{"formula": "AuTiZr2", "sg": "P4/mmm", "xc": "PET-OMat-S (machine-learned potential)", "remark": "without LO-TO splitting", "highest optical phonon frequency at Γ [cm^-1]": 243}
{"formula": "S3Se3Sn2Zr", "sg": "P3m1", "case": "(0001) plane strained biaxially by +1%", "xc": "HSE06+D3(BJ)", "remark": "without LO-TO splitting", "highest optical phonon frequency at Γ [cm^-1]": 340}
{"formula": "Se5Sn7Te2", "sg": "R-3m", "case": "sheared by +2.25% between the [11-20] and [0001] axes", "xc": "SevenNet-0 (machine-learned potential)", "remark": "without LO-TO splitting", "highest optical phonon frequency at Γ [cm^-1]": 156}
{"formula": "LaNa3Se3", "sg": "R-3", "xc": "PBEsol", "remark": "without LO-TO splitting", "highest optical phonon frequency at Γ [cm^-1]": 220}
{"formula": "In2MgPd5", "sg": "I4/mmm", "xc": "PBEsol", "remark": "without LO-TO splitting", "highest optical phonon frequency at Γ [cm^-1]": 282}
{"formula": "ZrPb2", "sg": "Cmcm", "xc": "r2SCAN", "remark": "without LO-TO splitting", "highest optical phonon frequency at Γ [cm^-1]": 154}
{"formula": "CuF4Zn", "sg": "C2/c", "xc": "r2SCAN", "remark": "without LO-TO splitting", "highest optical phonon frequency at Γ [cm^-1]": 533}
{"formula": "PbGe4O9", "sg": "C2", "xc": "r2SCAN", "remark": "without LO-TO splitting", "highest optical phonon frequency at Γ [cm^-1]": 918}
{"formula": "Al2Se5", "sg": "C2/m", "case": "-3% uniaxial strain parallel to [010]", "xc": "r2SCAN+D3(BJ)", "remark": "without LO-TO splitting", "highest optical phonon frequency at Γ [cm^-1]": 466}
{"formula": "SSeSn4Te2", "sg": "R3m", "case": "under 3 GPa", "xc": "PBEsol", "remark": "without LO-TO splitting", "highest optical phonon frequency at Γ [cm^-1]": 202}
{"formula": "3R-niobium disulfide", "experiment": "highest zone-centre phonon = 450 cm⁻¹ (3-layer polytype, Raman spectroscopy)", "xc": "HSE06+D3(BJ)", "remark": "without LO-TO splitting", "highest optical phonon frequency at Γ [cm^-1]": 410}
{"formula": "RbCrUO6(OH)·H2O", "sg": "P21/c", "xc": "r2SCAN", "remark": "without LO-TO splitting", "highest optical phonon frequency at Γ [cm^-1]": 3653}
{"formula": "Zr2CrAu", "sg": "Fm-3m", "xc": "PET-OMat-S (machine-learned potential)", "remark": "without LO-TO splitting", "highest optical phonon frequency at Γ [cm^-1]": 178}
{"formula": "β-copper gallium oxide", "experiment": "CuGaO2 (rhombohedral delafossite, R-3m): highest zone-centre phonon = 729 cm⁻¹ (Raman spectroscopy)", "xc": "r2SCAN", "remark": "without LO-TO splitting", "highest optical phonon frequency at Γ [cm^-1]": 702}
{"formula": "zinc-blende gallium nitride", "experiment": "highest zone-centre phonon = 552 cm⁻¹", "xc": "r2SCANh", "remark": "without LO-TO splitting", "highest optical phonon frequency at Γ [cm^-1]": 555}
{"formula": "NiTi", "sg": "P21/m", "case": "+1.2% shear strain between [100] and [010]", "xc": "HSE06", "remark": "without LO-TO splitting", "highest optical phonon frequency at Γ [cm^-1]": 260}
{"formula": "CuHfIr", "sg": "Cmcm", "xc": "HSE06", "remark": "without LO-TO splitting", "highest optical phonon frequency at Γ [cm^-1]": 232}
{"formula": "AlIrMnTa", "sg": "F-43m", "case": "+1.5% uniaxial strain parallel to [111]", "xc": "PBEsol", "remark": "without LO-TO splitting", "highest optical phonon frequency at Γ [cm^-1]": 320}
{"formula": "InIrRhTa", "sg": "I-4m2", "xc": "PBEsol", "remark": "without LO-TO splitting", "highest optical phonon frequency at Γ [cm^-1]": 199}
{"formula": "CuTi2", "sg": "I4/mmm", "xc": "r2SCAN", "remark": "without LO-TO splitting", "highest optical phonon frequency at Γ [cm^-1]": 298}
{"formula": "AlNi2V", "sg": "P4/mmm", "case": "(001) plane strained biaxially by +1%", "xc": "r2SCAN", "remark": "without LO-TO splitting", "highest optical phonon frequency at Γ [cm^-1]": 337}
{"formula": "GaMg2Sn", "sg": "I4/mmm", "xc": "LDA", "remark": "without LO-TO splitting", "highest optical phonon frequency at Γ [cm^-1]": 228}
{"formula": "Ga3InO6", "sg": "P-1", "xc": "r2SCAN", "remark": "without LO-TO splitting", "highest optical phonon frequency at Γ [cm^-1]": 740}
{"formula": "AsGa3InSb3", "sg": "P3m1", "xc": "HSE06", "remark": "without LO-TO splitting", "highest optical phonon frequency at Γ [cm^-1]": 249}